Computed values

formula	symmetry	case	theory	remark	result	lab value
L21 AlHfCo<sub>2</sub> (110) surface	-	top layer AlHfCo2, then AlHfCo2	r²SCAN	-	change in distance of the outermost Co atoms from the slab midplane on relaxation -0.08 Å; change in distance of the outermost Hf atoms from the slab midplane on relaxation 0.03 Å; change in distance of the outermost Al atoms from the slab midplane on relaxation -0.03 Å	-
YBiO3	R3c	-	HSE06	-	theoretical energy band gap 4.25 eV	YBiO3 (defective fluorite-type cubic, Fm-3m): smallest direct gap 3.6 eV (film, spectroscopic ellipsometry and optical transmission)
CdK<sub>2</sub>SiTe<sub>4</sub>	Fmm2, no. 42	-	PBEsol	-	volume 31.6 Å^3/atom	-
FeMnNbSi	F-43m, no. 216	-	HSE06	-	theoretical energy band gap 0.96 eV	-
C<sub>9</sub>H<sub>9</sub>N<sub>3</sub>O<sub>2</sub>	P-1, no. 2	-	r2SCAN+rVV10	-	VB1–VB2 splitting 0.19 eV	-
CsFePO4·6H2O	P1	-	r2SCAN+U	-	energy above hull (E<sub>hull</sub>) 0.0 meV atom⁻¹; D<sub>calc</sub> 2.57 g cm⁻³	-
Ni7Co	R-3m	-	PBEsol	-	D<sub>calc</sub> 9.293 g cm⁻³; nearest-neighbor distance averaged over all atoms 2.386 Å; a-axis lattice constant 3.901 Å; c-axis length 19.11 Å; ⟨d⟩ from the Ni site to its 8 NNs 2.388 Å	-
Sr<sub>2</sub>FrIO<sub>6</sub>	R3, no. 146	-	r2SCAN + SOC	-	band gap E<sub>g</sub> including spin-orbit coupling (r2SCAN) 3.10 eV	-
Rb2Cd5As4	Cmcm	-	r2SCAN+rVV10	-	average Bader volume per Rb atom 28.2 Å³; average Bader volume per Cd atom 22.0 Å³; average Bader volume per As atom 31.9 Å³	-
SnIn<sub>3</sub>Zn<sub>4</sub>Ba<sub>2</sub>	P-4m2, no. 115	-	r²SCAN	-	Ba 5d projected DOS at the Fermi level (states/eV per Ba atom) 0.56; Zn 3d projected DOS at the Fermi level (states/eV per Zn atom) 0.012; In 5s projected DOS at the Fermi level (states/eV per In atom) 0.063; In 5p projected DOS at the Fermi level (states/eV per In atom) 0.60; Sn 5s projected DOS at the Fermi level (states/eV per Sn atom) 0.067; Sn 5p projected DOS at the Fermi level (states/eV per Sn atom) 0.48	-
Au2Ni2SnBi	Cmcm	-	PET-OMat-S (machine-learned potential)	without LO-TO splitting	top zone-centre optical mode 202 cm^-1	-
a-Si–Zn–O (26.5 at.% Si, 10.3 at.% Zn and 63.2 at.% O)	-	-	r2SCAN+rVV10	a learned potential made the glass	harmonic vibrational heat capacity per unit mass at 500 K 0.829 J/(g K); harmonic vibrational heat capacity per unit mass at 600 K 0.877 J/(g K)	-
Ag<sub>2</sub>DyTbS<sub>4</sub>	Cmm2, no. 35	-	r²SCAN	-	electron effective mass m* 0.51 m_e	-
In<sub>5</sub>CoYb	P4/mmm, no. 123	-	PBEsol+SOC	-	D(E) averaged from about 0.2 eV below to about 0.2 eV above E<sub>F</sub> 0.406 states/eV per atom	-
BaNi2S4	P21/m	(001) surface, ending in Ba (out of BaS) over S (out of BaS) and S, from the bulk band edges	HSE06	-	VBM depth below vacuum 3.66 eV	-
Ce<sub>2</sub>S<sub>2</sub>Te	P-3m1, no. 164	-	PBEsol	-	D<sub>calc</sub> 5.775 g cm⁻³; nearest-neighbor distance averaged over all atoms 2.850 Å; a-axis lattice constant 4.568 Å; c-axis length 7.510 Å; ⟨d⟩ from the Ce site to its 4 NNs 2.754 Å	-
MnCoO<sub>4</sub>	P2/m, no. 10	-	r2SCAN+U+rVV10	-	Co–O nearest-neighbor distance 1.87 Å; Mn–O nearest-neighbor distance 1.90 Å	-
amorphous As45Te55	-	-	r2SCAN+rVV10	a learned potential made the glass; this method failed its lab check; its conductivities tend to be low	κ<sub>AF</sub> at 100 K 0.133 W m-1 K-1; κ<sub>AF</sub> at 150 K 0.138 W m-1 K-1; κ<sub>AF</sub> at 200 K 0.140 W m-1 K-1; κ<sub>AF</sub> at 250 K 0.141 W m-1 K-1; κ<sub>AF</sub> at 400 K 0.142 W m-1 K-1; κ<sub>AF</sub> at 500 K 0.142 W m-1 K-1	-
Mo<sub>2</sub>ZnO<sub>4</sub>	Fd-3m, no. 227	-	r2SCAN+U and HSE06	-	highest longitudinal-optic (LO) polar mode frequency 625 cm^-1	-
SnZnSbP	Cc, no. 9	-	r2SCAN+rVV10	-	energy above hull (E<sub>hull</sub>) 24 meV atom⁻¹; cohesive energy of the solid 3.02 eV/atom; D<sub>calc</sub> 5.31 g cm⁻³; ΔH<sub>f</sub> (incl. SOC) -0.149 eV/atom	-
InAuSr<sub>3</sub>	C2/m, no. 12	-	r²SCAN	-	EFG V<sub>zz</sub> (In) 8.02 ×10²¹ V/m²; asymmetry parameter of the electric field gradient at In 0.23; In quadrupolar coupling magnitude 150 MHz; highest pure quadrupole resonance frequency of indium 24.8 MHz	-
GaIn<sub>4</sub>ScN<sub>6</sub>	Cm, no. 8	point defect O<sub>N</sub> (site 5 of 6), substituted fraction x = 1/18	HSE06	-	theoretical maximum bandgap in the neighbourhood of the Fermi energy 1.316 eV; theoretical E<sub>gap</sub> (HOMO-LUMO) 0.000 eV	-
Ti3Cu4Al2	P-3m1	-	PBEsol	-	lowest Γ-point phonon frequency excluding acoustic modes (imaginary reported as negative) 63.32 cm^-1	-
Ba4B2ON4	Cmce	C on N's site	HSE06	-	(+1/0) thermodynamic transition level above the valence band edge 0.77 eV; (+1/0) thermodynamic transition level below the conduction band edge 3.23 eV; (0/-1) thermodynamic transition level above the valence band edge 1.63 eV; (0/-1) thermodynamic transition level below the conduction band edge 2.37 eV	-
GeSiCSn	P3m1	at 10 GPa	LDA	-	D(E) averaged from about 0.2 eV below to about 0.2 eV above E<sub>F</sub> 0.051 states/eV per atom	-
Cu<sub>4</sub>GeP<sub>10</sub>	R3m, no. 160	-	r²SCAN	-	electron effective mass m* 0.23 m_e	-
copper thiophosphate	I-42m, no. 121	-	r²SCAN	-	centroid of the Cu-projected phonon DOS 119 cm^-1; centroid of the P-projected phonon DOS 361 cm^-1; centroid of the S-projected phonon DOS 277 cm^-1	-
MgSrBaSi<sub>2</sub>O<sub>7</sub>	P2<sub>1</sub>, no. 4	point defect K<sub>Ba</sub>, under the most favorable growth conditions for the defect	r2SCAN with HSE06 band edges	further charges may be stable	midgap formation energy -0.23 eV	-
BaMo<sub>0.2</sub>Zr<sub>0.8</sub>(PO<sub>4</sub>)<sub>2</sub>	C2/m, no. 12	random substitutional alloy	HSE06	-	theoretical energy band gap 2.05 eV	-
SnIn<sub>2</sub>MgAs<sub>4</sub>	I-42m, no. 121	600 K	r2SCAN+rVV10	-	phonon thermal conductivity along the a axis 5.5 W m-1 K-1; lattice thermal conductivity along the b axis 5.5 W m-1 K-1; LTC along the c-axis 5.5 W m-1 K-1	-
Be<sub>2</sub>PdZr<sub>2</sub>	P4/mbm, no. 127	-	r²SCAN	-	interband part of Im ε(ω) at a photon energy of 0.5 eV 42; interband part of Im ε(ω) at a photon energy of 0.75 eV 52; interband part of Im ε(ω) at a photon energy of 1 eV 39; interband part of Im ε(ω) at a photon energy of 1.25 eV 23; interband part of Im ε(ω) at a photon energy of 1.5 eV 24; interband part of Im ε(ω) at a photon energy of 2 eV 24	-
MgCuSi<sub>2</sub>O<sub>6</sub> (110) surface	P2<sub>1</sub>/c, no. 14	-	r²SCAN	-	VBM depth below vacuum 6.70 eV	-